* zinc-blende MnSe (F-43m): r2SCAN and HSE06 static dielectric constant κ 7.8 [experiment: MnSe (α, Fm-3m): static permittivity 22.6 (infrared reflectivity dispersion analysis)]
* Rb<sub>2</sub>SiH<sub>6</sub> (Fm-3m, #225): GGA-PBEsol static dielectric constant κ 5.9
* P2Se3 (P21/c): r2SCAN and r2SCAN+rVV10 static dielectric constant κ 8.8
* SrCrP2O7 (P21/c): r2SCAN+U and PBEsol+U static dielectric constant κ 7.3
* LiSi<sub>2</sub>N<sub>3</sub> (Cmc2<sub>1</sub>, #36): r²SCAN static dielectric constant κ 8.4
* Ca<sub>6</sub>MnN<sub>5</sub> (P6<sub>3</sub>/mcm, #193): r2SCAN and PBEsol+U static dielectric constant κ 14.1
* pyrochlore scandium pyrosilicate (Fd-3m, #227): r2SCAN+D3(BJ)-ATM static dielectric constant κ 21.7
* Cd<sub>3</sub>O<sub>2</sub>Cl<sub>2</sub> (P2<sub>1</sub>/c, #14): r²SCAN static dielectric constant κ 12.3
* Rb<sub>2</sub>PtSe<sub>2</sub> (Immm, #71), biaxially strained by +3.6% in the (100) plane: GGA-PBEsol static dielectric constant κ 11.1
* PbLa2SnO6 (R3): GGA-PBEsol static dielectric constant κ 22.3
* Cs<sub>2</sub>Y<sub>2</sub>MgCdSe<sub>6</sub> (Amm2, #38), in the Cs<sub>2</sub>Y<sub>2</sub>MgZnSe<sub>6</sub> lattice: GGA-PBEsol static dielectric constant κ 11.8
* β-GaS (P63/mmc): revPBE (remark: it relaxed far from the starting structure) static dielectric constant κ 6.4 [experiment: static permittivity 8.63 (average over crystal directions)]
* KAlSeTe (I2<sub>1</sub>2<sub>1</sub>2<sub>1</sub>, #24), under uniaxial strain of +1.2% in the [010] direction: GGA-PBEsol static dielectric constant κ 10.0
* SrCa(O<sub>2</sub>)<sub>2</sub> (C2, #5): r²SCAN static dielectric constant κ 8.4
* LiGdSe<sub>2</sub> (R-3m, #166): r2SCAN and PBEsol static dielectric constant κ 20.9
* CuPbAsO4 (P-1), +0.75% biaxial strain in the (001) plane: r²SCAN (remark: doubtful: a label or description may not fit the structure that was computed) static dielectric constant κ 13.1
* Na<sub>3</sub>In<sub>2</sub>GaO<sub>6</sub> (P-31m, #162), +2% strain along [0001], no Poisson relaxation: GGA-PBEsol static dielectric constant κ 13.6
* Sr<sub>2</sub>FeO<sub>3</sub>F (P4/nmm, #129): r2SCAN+U and HSE06 static dielectric constant κ 17.6
* wurtzite zinc monoxide (P6<sub>3</sub>mc, #186): r2SCAN+D3 static dielectric constant κ 8.9 [experiment: static permittivity 9 (300 K, bulk)]
* Na<sub>3</sub>TeO<sub>3</sub>F<sub>3</sub> (R3, #146): GGA-PBEsol static dielectric constant κ 6.3
* BaCdOPo (P63mc), +2.25% biaxial strain in the (10-10) plane, other dimensions held: r²SCAN (remark: doubtful) static dielectric constant κ 14.2
* Cd<sub>4</sub>BeTe<sub>5</sub> (I-4, #82): HSEsol static dielectric constant κ 9.9
* HfSn(BO<sub>3</sub>)<sub>2</sub> (R-3, #148): r²SCAN static dielectric constant κ 73.8
* α-NaFeO2-type SrHfN<sub>2</sub>: r²SCAN static dielectric constant κ 108.0
* zinc telluride (ZnTe) (P6<sub>4</sub>22, #181): r2SCAN and r2SCAN+rVV10 static dielectric constant κ 16.2 [experiment: ZnTe (zincblende, F-43m): static permittivity 10.4]
* In<sub>2</sub>AlGaB<sub>2</sub>N<sub>6</sub> (P1, #1), P = 4.5 GPa: r²SCAN static dielectric constant κ 11.2
* CdSiF6 (R-3), on the lattice of HgSiF6: GGA-PBEsol static dielectric constant κ 5.6
* sodium sulfhydrate (NaHS) (I4/m, #87), biaxially strained by -1.2% in the (001) plane: r²SCAN static dielectric constant κ 9.0
* Ba<sub>3</sub>NbAs<sub>3</sub>O (Pnma, #62): r2SCAN and r2SCAN+rVV10 static dielectric constant κ 13.7
* Ga4GeO4 (I-4): r²SCAN static dielectric constant κ 10.0
* ScWN<sub>3</sub> (P2<sub>1</sub>/m, #11): r²SCAN static dielectric constant κ 20.1
* Cu2B2STeSe2 (C2): r²SCAN static dielectric constant κ 10.3